First-principles data

NdBiTe (space group P4/nmm) / r2SCAN+rVV10 / volume 31 Å³ per atom
Sr2Ta2O7 (space group Cmc21), +1.5% uniaxial strain along [010] / SevenNet-l3i5 (machine-learned potential) / volume 15 Å³ per atom; vs measured: unstrained Sr2Ta2O7 (Cmc21): volume = 13.84 Å³/atom (diffraction)
La2Pd2Bi (space group P4/mbm) / r2SCAN+rVV10 / volume 25 Å³ per atom
ordered CuGa<sub>0.5</sub>Al<sub>0.5</sub> (space group C2/m) / r2SCAN+SOC / volume 13 Å³ per atom
Ba<sub>3</sub>Bi<sub>2</sub>TeO<sub>9</sub> (space group P-3c1) / r2SCAN / volume 17 Å³ per atom; vs measured: volume = 16.41 Å³/atom (diffraction)
Ca<sub>3</sub>MgIn<sub>4</sub> (space group P4/mmm) / r2SCAN / volume 27 Å³ per atom
YPd<sub>2</sub>In (space group Fm-3m) / r2SCAN+rVV10 / volume 19 Å³ per atom
Na<sub>5</sub>InF<sub>8</sub> (space group C2/m) / PET-MAD-S 1.6 (machine-learned potential) / volume 15 Å³ per atom
AgC<sub>2</sub>N<sub>3</sub> (space group Pnma) / r2SCAN / volume 15 Å³ per atom; vs measured: volume = 14.53 Å³/atom (diffraction)
Lu2TiNbO7 (space group Cmcm) / PBEsol / volume 12 Å³ per atom
Rh<sub>2</sub>CoGa (space group Fm-3m) / r2SCAN / volume 13 Å³ per atom
Ag<sub>3</sub>Al<sub>5</sub> (space group P4mm) / PET-OMat-S (machine-learned potential) / volume 17 Å³ per atom
LuMn<sub>6</sub>Se<sub>8</sub> (space group Fm-3m) / HSE06 (remark: not the ground state) / volume 31 Å³ per atom
VPd<sub>7</sub> (space group I4/mmm) / PET-OMAD-S (machine-learned potential) / volume 14 Å³ per atom
CoCuIn (space group I4mm), pressure: 12 GPa / WC / volume 13 Å³ per atom
ZrTi<sub>5</sub>AlSb<sub>2</sub> (space group Amm2) / r2SCAN / volume 19 Å³ per atom
Ba<sub>2</sub>SnWO<sub>6</sub> (space group R-3) / r2SCAN / volume 16 Å³ per atom
CsFeO2 (space group Cc) / HSE06 / volume 19 Å³ per atom
Al<sub>4</sub>NP<sub>2</sub>As (space group Pmm2), -1% [001] uniaxial strain / r2SCAN / volume 18 Å³ per atom
Rb<sub>3</sub>TlNp<sub>3</sub>S<sub>8</sub> (space group R-3m) / r2SCAN+rVV10 / volume 30 Å³ per atom
PtNi2Al3 (space group P4/mmm) / r2SCAN / volume 13 Å³ per atom
Sr<sub>5</sub>Ge<sub>2</sub>Sb<sub>2</sub> (space group Cmce) / r2SCAN+rVV10 / volume 34 Å³ per atom
Sc<sub>2</sub>Ni<sub>9</sub>Ga (space group P4/mmm) / HSEsol (remark: doubtful) / volume 12 Å³ per atom
Na<sub>2</sub>PbCdCl<sub>6</sub> (space group R3), +1.5% [1-100] uniaxial strain / PBEsol / volume 26 Å³ per atom
Sc<sub>4</sub>AsS<sub>3</sub> (space group I4/mmm) / r2SCAN+D3(BJ)-ATM / volume 18 Å³ per atom
K<sub>3</sub>Ac<sub>2</sub>PuS<sub>6</sub> (space group C2/m) / r2SCAN+rVV10 / volume 29 Å³ per atom
HfZrNi<sub>8</sub>As<sub>4</sub> (space group Cmmm) / r2SCAN / volume 13 Å³ per atom
Be<sub>3</sub>HgS<sub>4</sub> (space group P-43m) / r2SCAN / volume 17 Å³ per atom
PbVS<sub>3</sub> (space group Cmc2<sub>1</sub>), ferromagnetic / PBEsol / volume 23 Å³ per atom
Rh<sub>2</sub>CoPtAl<sub>4</sub> (space group R-3m), (0001) in-plane biaxial strain of -2% / HSE06 (remark: doubtful) / volume 13 Å³ per atom
AgIn (space group P4mm), relaxed from P4mm / PBEsol / volume 20 Å³ per atom
Hg3CdO4 (space group R-3m) / r2SCAN+rVV10 / volume 17 Å³ per atom